1. MnCoAl12 in Amm2: HSE06 D(E) averaged from about 0.4 eV below to about 0.4 eV above EF 0.257 states/eV per atom
2. PVO4 in I4_1/amd: mTASK D(E) averaged from about 0.4 eV below to about 0.4 eV above EF 0.210 states/eV per atom, DOS spin polarization near EF 100 %, largest local spin magnetic moment μ_spin 2.130 Bohr magnetons [expt.: PVO4 (Cmcm): ordered moment = 0.8 μB (for V, at 2 K, by neutron diffraction, on a powder)]
3. Ni2Ag2Cu2Al9 in P3m1: r2SCAN D(E) averaged from about 0.4 eV below to about 0.4 eV above EF 0.223 states/eV per atom
4. Ti5MoCN5 in P3m1: HSE06 D(E) averaged from about 0.4 eV below to about 0.4 eV above EF 0.331 states/eV per atom
5. YLu5Ru4Ni2 in I4/mmm, at 1.5 GPa: HSE06 D(E) averaged from about 0.4 eV below to about 0.4 eV above EF 0.358 states/eV per atom
6. TaWSSe3 in P-3m1, neutral W-on-Ta antisite, 36-atom cell: rVV10 D(E) averaged from about 0.4 eV below to about 0.4 eV above EF 0.341 states/eV per atom
7. HfZrSn2As2 in Pmma: PBEsol D(E) averaged from about 0.4 eV below to about 0.4 eV above EF 0.431 states/eV per atom, ΔE vs. P4mm order -0.313 meV/atom
8. PtPdAuBi in F-43m, neutral V_Bi, 32-atom cell: PBEsol (remark: doubtful) D(E) averaged from about 0.4 eV below to about 0.4 eV above EF 0.482 states/eV per atom
9. Ru5Rh in R32: r2SCAN+SOC D(E) averaged from about 0.4 eV below to about 0.4 eV above EF 0.847 states/eV per atom
10. CrPd14Te in P4/mmm: OFR2 D(E) averaged from about 0.4 eV below to about 0.4 eV above EF 1.272 states/eV per atom, DOS spin polarization near EF 17.14 %, largest local spin magnetic moment μ_spin 3.256 Bohr magnetons
11. Ag9Zn2Al in P4/mmm, neutral Ag_Zn, 24-atom cell: r2SCAN D(E) averaged from about 0.4 eV below to about 0.4 eV above EF 0.268 states/eV per atom
12. CaIn3 in P63/mmc, Sc substituting for Ca, 1 in 6: HSE12s D(E) averaged from about 0.4 eV below to about 0.4 eV above EF 0.439 states/eV per atom
13. Sc4C2Bi in R-3m, W substituting for Sc (site 2 of 2), 25% W: r2SCAN+SOC D(E) averaged from about 0.4 eV below to about 0.4 eV above EF 0.563 states/eV per atom
14. A15 Mo3Al in Pm-3n: HSE06 D(E) averaged from about 0.4 eV below to about 0.4 eV above EF 0.328 states/eV per atom
15. Mg4NiPtS8 in C2/m, +0.8% uniaxial strain along [100]: r2SCAN (remark: doubtful: the average over energy may be far from the value at the Fermi level itself, and can even change the other way) D(E) averaged from about 0.4 eV below to about 0.4 eV above EF 0.320 states/eV per atom
16. Mg3Y3PdCuGa in P-6, Cd_Cu, 16.7% Cd: HSE06 D(E) averaged from about 0.4 eV below to about 0.4 eV above EF 0.587 states/eV per atom